## Ta2IrS6 (space group #12)
r2SCAN+rVV10 results
optical absorption per unit volume of a small spherical particle in water between 400 and 700 nm: 9.5 μm²/μm³
optical absorption per unit volume of a small spherical particle in water between 700 and 1350 nm: 6.0 μm²/μm³

## Ta2VSi2 (space group P4/mbm)
r²SCAN results
DOS at the Fermi level (SOC included): 0.44 per eV per atom
cohesive energy including spin-orbit coupling: 6.38 eV atom⁻¹

## RbAu4In2 (space group #140)
r²SCAN results
shear elastic modulus: 19.6 GPa
Young's modulus: 53.5 GPa
transverse contraction ratio: 0.36
mass per unit volume: 11 g/cm³
bulk modulus −V(∂P/∂V): 57.4 GPa
universal anisotropy index (5G_V/G_R + K_V/K_R − 6): 1.1

## In2GaN3 (space group P-3m1), at 5 GPa
GFN1-xTB (tight binding) results
V/N: 12.6 A^3/atom

## Sc4C2BiP (space group #187)
r²SCAN results
DOS at the Fermi level (SOC included): 0.16 per eV per atom

## Y3Rh4Si4 (space group #71)
r²SCAN results
ΔE_f: -1.13 eV atom⁻¹

## rhombohedral CdCl2(0001)/hexagonal K3P(10-10)
r2SCAN+rVV10 with HSE06 band edges results
VBM of CdCl2 relative to K3P: -4.39 eV
CBM of CdCl2 relative to K3P: -0.398 eV

## NiPd4Se8 (space group R-3m)
r²SCAN results
density of states at the Fermi energy: 0.22 per eV per atom

## InSiAsO6 (space group #163), temperature: 300
Boltzmann equation in r2SCAN results
r2SCAN BTE lattice thermal conductivity at 300 K, averaged over x, y and z: 20.24 W m-1 K-1
minimum over directions of the r2SCAN lattice thermal conductivity (LTC) at 300 K: 17.0 W m-1 K-1
anisotropy factor κ_lat(max)/κ_lat(min) at T = 300 K from the BTE with the r2SCAN meta-GGA: 1.29
⟨Γ/ω⟩ (phonon BTE, r2SCAN, 300 K): 0.73 %
wave-like tunneling fraction of the lattice thermal conductivity at 300 K from the Boltzmann transport equation with r2SCAN: 1.90 %

## pyrochlore Ca2Ru2O7
r²SCAN results
magnetic moment per atom: 0.00 μ_B/atom

## CHKN2 (space group P212121)
r2SCAN and r2SCAN+rVV10 results
n (E ∥ a): 1.602
n_b: 1.586
refractive index for polarisation parallel to the c-axis: 1.590

## Mg2VWO6 (space group #1)
r2SCAN+U results
Bader volume averaged over Mg sites: 4.7 Å^3
Bader volume averaged over V sites: 8.1 Å^3
Bader volume averaged over W sites: 9.7 Å^3
Bader volume averaged over O sites: 13.0 Å^3

## KAmSiSe4 (space group #4)
r2SCAN+rVV10 results
spontaneous magnetization: 0.35 T

## Ba4Pd4Li3AuZn4 (space group R3m)
PET-OMat-S (machine-learned potential) results
remark: without LO-TO splitting
highest-frequency Γ mode without LO–TO splitting: 332 cm-1

## trigonal Ge2Sb2Te5
r2SCAN+rVV10 results
Pugh's ratio B/G: 1.40
compressional wave velocity: 3.37 km/s
sound velocity v_T (shear mode): 2.04 km/s
average sound velocity: 2.25 km/s
θ_D: 216 K
minimum lattice thermal conductivity: 0.43 W m-1 K-1
experimental value: Ge2Sb2Te5 (P-3m1): longitudinal speed of sound 3.3 km/s (film)

## PbTe (space group #194)
r2SCAN+rVV10 results
formation energy relative to the convex hull: 110 meV atom⁻¹
E_coh per atom: 3.18 eV atom⁻¹
mass per unit volume: 8.08 g/cm³
SOC-corrected formation energy: -0.299 eV atom⁻¹
experimental value: PbTe (B1, Fm-3m): formation enthalpy -73.2 kJ/mol (298 K); PbTe (Fm-3m): cohesive energy 465 kJ/mol (heats of formation), density 8.16 g/cm³ (300 K)